First-principles data

In the lab, CdGeP2 (I-42d) shows a band gap of 1.8 eV. cadmium germanium phosphide chalcopyrite was studied in an optimally tuned hybrid with spin-orbit coupling, where its theoretical band gap Eg equals 1.57 eV.
Within PBE, fcc Ca (Fm-3m) (+1% biaxial strain in the (111) plane) (remark: doubtful) is found to have an intraband plasma frequency ωp (isotropic average) of 4.547 eV and an in-plane Drude plasma frequency of 4.683 eV.
Within r2SCAN, BaO6PbTc2 (Pmc21) is found to have a theoretical band gap Eg of 1.44 eV.
Within r²SCAN+rVV10, CrS2Zn (I212121) is found to have a theoretical band gap Eg of 0.00 eV.
ordered Mg0.75Zn0.25O (Pm-3m) (-1% (001) biaxial strain) was studied in PBE, where its E(ε) − E(0) equals 1.907 meV/atom and its average of the two in-plane principal stresses (tension taken as positive) equals -2.991 GPa.
Within r2SCAN, AsTe3Tl3 (R3m) is found to have a density of 7.22 g cm⁻³ and a cohesive energy (E_coh) of 2.52 eV per atom.
Within learned potential, on a structure that it relaxed and DFT didn't, the (151) surface plane of Cu3NiZn (Cmmm) is found to have a hydrogen adsorption energy predicted by a machine-learning interatomic potential on a structure optimised by the potential rather than by DFT of -0.52 eV, a CH3 adsorption energy from a machine learning potential (structure relaxed with that potential, not DFT) of 0.60 eV and an E_ads(H) − E_ads(CH3) (ML potential energies and geometry, not DFT-relaxed) of -1.12 eV.
Al3F13In2K2 (C2/m) was studied in HSE06, where its theoretical direct gap Eg^dir equals 2.32 eV.
Within PBE, HfNi2Sb2Sr (R3m) is found to have a D(E) averaged from about 0.4 eV below to about 0.4 eV above EF of 0.236 states/eV per atom.
Within r2SCAN, I4TlY (P21/c) is found to have a density of 4.87 g cm⁻³, a decomposition energy (negative if stable) of 49 meV/atom and a cohesive energy (E_coh) of 3.18 eV per atom.
Ge3Pt4Zn5 (P-42m) was studied in anisotropic Eliashberg theory in r²SCAN, where its anisotropic Eliashberg Tc (r2SCAN) equals 3.5 K.
Within HSE06, HfLiNO (P4/mmm) is found to have a total magnetic moment per atom of 0.00 μB per atom.
Within PBEsol, AlAu2Ti2 (I4/mmm) is found to have a total magnetic moment per atom of 0.00 μB per atom.
Within r2SCAN, lithium cyanamide (I4/mmm) (ε_biax = +3% in the (001) plane, all other strains zero) is found to have a theoretical band gap Eg of 3.98 eV.
LiMnF5 (Pmmn) was studied in r²SCAN+rVV10, where its theoretical band gap Eg equals 1.86 eV.
stannite Cu2GeHgS4 was studied in r²SCAN+rVV10, where its formation energy from the elements equals -0.38 eV per atom.
Within r²SCAN+rVV10, MoO8V2 (P1) (spin-paired calculation) is found to have a theoretical band gap Eg of 2.39 eV.
wurtzite silicon carbide (-1.5% (10-10) biaxial strain) was studied in PBE+D3(BJ), where its E(ε) − E(0) equals 8.400 meV/atom and its average of the two in-plane principal stresses (tension taken as positive) equals -8.773 GPa.
Within r²SCAN+rVV10, CdIn2SnTe4 (I222) is found to have a formation energy from the elements of -0.29 eV per atom.
CaMnPtGe2 (P4/nmm) was studied in r2SCAN, where its degree of current spin polarization (negative when minority-spin dominated) equals 0.0 %, its lowest Drude plasma frequency in any crystal direction equals 1.48 eV, its ħω_p (largest principal component) equals 4.47 eV, its bulk resistivity times mean free path, ρ0λ equals 20.3 10⁻¹⁶ Ω m², its product of bulk resistivity and mean free path along the most favourable axis equals 14.6 10⁻¹⁶ Ω m² and its ρ × λ (worst-case axis) equals 93.1 10⁻¹⁶ Ω m².
AlB2N3 (I-4m2) (-1.6% (001) biaxial strain) was studied in MS2, where its effective mass of electrons equals 0.43 m₀.
Experimentally, Ti (P63/mmc) at ambient pressure has a volume of 17.64 Å³/atom (diffraction). Within PET-OMat-S (machine-learned potential), omega-phase titanium (at p = 8 GPa) is found to have a V/N of 16.0 Å³/atom.
Experimentally, NSbSr3 (Pm-3m) at ambient pressure has a band gap of 1.15 eV (powder, diffuse reflectance). cubic antiperovskite NSbSr3 (at p = 2 GPa) was studied in HSE06@PBE, where its theoretical smallest valence-to-conduction band gap at the same k-point equals 1.085 eV.
Within HSEsol, Rb2AlS2I (Cmmm) is found to have a V/N of 38.1 Å³/atom.
Within HSE06, CuZnTeI (R3m) is found to have a theoretical band gap Eg of 2.30 eV.
CMo2Si (P-6m2) was studied in r2SCAN, where its minimum optical phonon frequency ω_min at the Γ point (imaginary modes negative) equals 189.3 cm^-1, its phonon-limited basal-plane resistivity at 300 K equals 29.68 μΩ-cm, its c-axis electron-phonon resistivity at 300 K equals 15.97 μΩ-cm, its electron-phonon coupling parameter equals 0.350 and its mean free path le of conduction electrons at 300 K equals 6.944 nm.
Within HSE06, BiKO2 (C2/c) is found to have a theoretical direct gap Eg^dir of 2.59 eV.
BeZnSe2 (R3m) (+1.5% biaxial strain in the (0001) plane) was studied in PBEsol, where its V/N equals 20.0 Å³/atom.
anatase titanium dioxide (I41/amd) was studied in Buckingham (force field), where its minimum optical phonon frequency ω_min at the Γ point (imaginary modes negative) equals 225.7 cm^-1.
Within PBEsol, W3Mo (P4/mmm) is found to have a V/N of 15.6 Å³/atom.
Within PBE+D3, MgO4SnZn2 (P-42m) (uniaxial strain ∥ [001]: +1.6%, transverse dimensions constant) (remark: doubtful) is found to have a hole effective mass mh* harmonically averaged over directions of 1.709 m₀.
BeCeIr (P4/nmm) was studied in r2SCAN (remark: the magnetic order is undecided), where its largest atom-resolved magnetic moment equals 0.71 μB, its saturation magnetisation μ_0M_s equals 0.00 T, its absolute value of the spin polarization at EF equals 0.0 % and its min(E_non-FM) − EFM equals -1 meV per magnetic atom.